| formula | space group | system | theory | remark | result | measured |
|---|---|---|---|---|---|---|
| GaIn2Sb3 | P3m1, no. 156 | - | PBE | doubtful | elastic stiffness constant C44 18.38 GPa; Hill-averaged Poisson ratio 0.276; Vickers hardness (empirical model) 3.080 GPa; v_L (polycrystal) 3.507 km s⁻¹; v_t (polycrystal) 1.952 km s⁻¹; elastic-constant Debye temperature T_D 199.1 K | - |
| CsCl-type RbI | Pm-3m | - | PBEsol | - | elastic stiffness constant C44 5.74 GPa; Hill-averaged Poisson ratio 0.261; v_L (polycrystal) 2.379 km s⁻¹; v_t (polycrystal) 1.353 km s⁻¹; elastic-constant Debye temperature T_D 129.5 K | RbI (B1, Fm-3m): longitudinal speed of sound 2.24 km/s (polycrystal); RbI (Fm-3m): Poisson's ratio 0.309 (298.15 K), transverse speed of sound 1.198 km/s (298 K); RbI (NaCl structure, Fm-3m): Debye temperature 100.8 K (from elastic constants, zero pressure) |
| NbTaSi2 | P-6m2, no. 187 | - | PET-MAD-S 1.6 (machine-learned potential) | doubtful: the cell is unstable against strain in DFT | elastic stiffness constant C44 12.46 GPa; Hill-averaged Poisson ratio 0.339 | - |
| InPtLi2 | F-43m, no. 216 | - | PBEsol | - | elastic stiffness constant C44 48.62 GPa; Hill-averaged Poisson ratio 0.364 | - |
| IrRu2Nb | P4/mmm, no. 123 | - | PET-MAD-S 1.6 (machine-learned potential) | - | elastic stiffness constant C44 184.8 GPa; Hill-averaged Poisson ratio 0.282; v_L (polycrystal) 5.547 km s⁻¹; v_t (polycrystal) 3.056 km s⁻¹; elastic-constant Debye temperature T_D 414.6 K | - |
| NbRh3 | Pm-3m | - | PBEsol | - | elastic stiffness constant C44 202.7 GPa; Hill-averaged Poisson ratio 0.256; v_L (polycrystal) 6.556 km s⁻¹; v_t (polycrystal) 3.754 km s⁻¹; elastic-constant Debye temperature T_D 512.8 K | - |
| CsCl-type TlCa | - | - | PBEsol | - | elastic stiffness constant C44 31.86 GPa; Hill-averaged Poisson ratio 0.272; v_L (polycrystal) 2.941 km s⁻¹; v_t (polycrystal) 1.647 km s⁻¹; elastic-constant Debye temperature T_D 179.8 K | - |
| B2NP | P-4m2, no. 115 | - | PET-MAD-S 1.6 (machine-learned potential) | - | elastic stiffness constant C44 221.3 GPa; Hill-averaged Poisson ratio 0.180; Vickers hardness (empirical model) 28.10 GPa; v_L (polycrystal) 12.31 km s⁻¹; v_t (polycrystal) 7.692 km s⁻¹; elastic-constant Debye temperature T_D 1222 K | - |
| D019 trititanium aluminide | - | under 4.5 GPa pressure | PBEsol | - | elastic stiffness constant C44 62.94 GPa; Hill-averaged Poisson ratio 0.297; v_L (polycrystal) 7.023 km s⁻¹; v_t (polycrystal) 3.776 km s⁻¹; elastic-constant Debye temperature T_D 502.9 K | Ti3Al (P63/mmc) at ambient pressure: C44 64.1 GPa (single crystal, rectangular parallelepiped resonance), Poisson's ratio 0.31 (polycrystal, 298 K), Debye temperature 495 K (polycrystal, calorimetric, specific heat) |
| PtAl4 | I4/mmm | - | PET-OMAD-S (machine-learned potential) | - | elastic stiffness constant C44 40.26 GPa; Hill-averaged Poisson ratio 0.320; v_L (polycrystal) 4.884 km s⁻¹; v_t (polycrystal) 2.514 km s⁻¹; elastic-constant Debye temperature T_D 336.8 K | - |
| MoWC | R3m, no. 160 | - | PET-OMat-S (machine-learned potential) | - | elastic stiffness constant C44 84.68 GPa; Hill-averaged Poisson ratio 0.328; v_L (polycrystal) 5.746 km s⁻¹; v_t (polycrystal) 2.904 km s⁻¹; elastic-constant Debye temperature T_D 417.8 K | - |
| AlScAs2 | P3m1, no. 156 | - | PET-MAD-S 1.6 (machine-learned potential) | - | elastic stiffness constant C44 5.13 GPa; Hill-averaged Poisson ratio 0.408; v_L (polycrystal) 4.656 km s⁻¹; v_t (polycrystal) 1.836 km s⁻¹; elastic-constant Debye temperature T_D 209.9 K | - |
| Be | P63/mmc | at 4.5 GPa | PET-OMAD-S (machine-learned potential) | - | elastic stiffness constant C44 158.7 GPa; Hill-averaged Poisson ratio 0.111; v_L (polycrystal) 12.93 km s⁻¹; v_t (polycrystal) 8.554 km s⁻¹; elastic-constant Debye temperature T_D 1420 K | Be (P63/mmc) at ambient pressure: C44 162.5 GPa (single crystal, 298 K, adiabatic), Poisson's ratio 0.08, transverse speed of sound 8.71 km/s; Be (hcp, P63/mmc) at ambient pressure: longitudinal speed of sound 12.72 km/s (293 K); Be (hexagonal, P63/mmc) at ambient pressure: Debye temperature 1000 K (mean characteristic temperature) |
| fcc gold | - | - | PBE | - | elastic stiffness constant C44 30.20 GPa; Hill-averaged Poisson ratio 0.432; v_L (polycrystal) 3.083 km s⁻¹; v_t (polycrystal) 1.064 km s⁻¹; elastic-constant Debye temperature T_D 137.8 K | C44 42 GPa (fcc), Poisson's ratio 0.44 (annealed), longitudinal speed of sound 3240 m/s (293 K, hard drawn), transverse speed of sound 1200 m/s (293 K, hard drawn), Debye temperature 165 K (fcc) |
| LaRbS2 | R-3m, no. 166 | - | PET-OMAD-S (machine-learned potential) | - | elastic stiffness constant C44 20.28 GPa; Hill-averaged Poisson ratio 0.267; v_L (polycrystal) 3.753 km s⁻¹; v_t (polycrystal) 2.116 km s⁻¹; elastic-constant Debye temperature T_D 226.3 K | - |
| GaF3 | R-3c | - | PET-OMAD-S (machine-learned potential) | - | elastic stiffness constant C44 62.37 GPa; Hill-averaged Poisson ratio 0.064; v_L (polycrystal) 4.615 km s⁻¹; v_t (polycrystal) 3.151 km s⁻¹; elastic-constant Debye temperature T_D 448.4 K | - |
| Heusler AlAu2Sc | - | - | PBEsol | - | elastic stiffness constant C44 37.31 GPa; Hill-averaged Poisson ratio 0.408; v_L (polycrystal) 3.846 km s⁻¹; v_t (polycrystal) 1.514 km s⁻¹; elastic-constant Debye temperature T_D 197.8 K | - |
| Al2PN | R3m, no. 160 | - | PBEsol | - | elastic stiffness constant C44 48.41 GPa; Hill-averaged Poisson ratio 0.296; Vickers hardness (empirical model) 8.016 GPa; v_L (polycrystal) 8.168 km s⁻¹; v_t (polycrystal) 4.396 km s⁻¹; elastic-constant Debye temperature T_D 593.1 K | - |
| W2TaN3 | P-6m2, no. 187 | - | PET-MAD-S 1.6 (machine-learned potential) | - | elastic stiffness constant C44 82.59 GPa; Hill-averaged Poisson ratio 0.321; v_L (polycrystal) 5.449 km s⁻¹; v_t (polycrystal) 2.795 km s⁻¹; elastic-constant Debye temperature T_D 427.8 K | - |
| NbHfC2 | P4/mmm, no. 123 | - | PET-MAD-S 1.6 (machine-learned potential) | - | elastic stiffness constant C44 139.2 GPa; Hill-averaged Poisson ratio 0.215; v_L (polycrystal) 6.846 km s⁻¹; v_t (polycrystal) 4.127 km s⁻¹; elastic-constant Debye temperature T_D 597.6 K | - |
| Hg2ZnS3 | P3m1 | - | SevenNet-0 (machine-learned potential) | - | elastic stiffness constant C44 13.02 GPa; Hill-averaged Poisson ratio 0.366; v_L (polycrystal) 3.371 km s⁻¹; v_t (polycrystal) 1.551 km s⁻¹; elastic-constant Debye temperature T_D 178.6 K | - |
| Al2AgTi | I-4m2, no. 119 | - | EAM (force field) | - | elastic stiffness constant C44 29.19 GPa; Hill-averaged Poisson ratio 0.385; v_L (polycrystal) 4.652 km s⁻¹; v_t (polycrystal) 2.011 km s⁻¹; elastic-constant Debye temperature T_D 261.4 K | - |
| luzonite Cu3AsS4 | - | - | PET-MAD-S 1.6 (machine-learned potential) | - | elastic stiffness constant C44 46.63 GPa; Hill-averaged Poisson ratio 0.320; v_L (polycrystal) 5.227 km s⁻¹; v_t (polycrystal) 2.689 km s⁻¹; elastic-constant Debye temperature T_D 341.1 K | Cu3AsS4 (phase not stated): longitudinal speed of sound 5.5 km/s (298 K, ultrasound), transverse speed of sound 3.3 km/s (298 K, ultrasound) |
| CdHgSe2 | R3m, no. 160 | - | Stillinger-Weber (force field) | - | elastic stiffness constant C44 22.25 GPa; Hill-averaged Poisson ratio 0.298; v_L (polycrystal) 3.491 km s⁻¹; v_t (polycrystal) 1.874 km s⁻¹; elastic-constant Debye temperature T_D 205.4 K | - |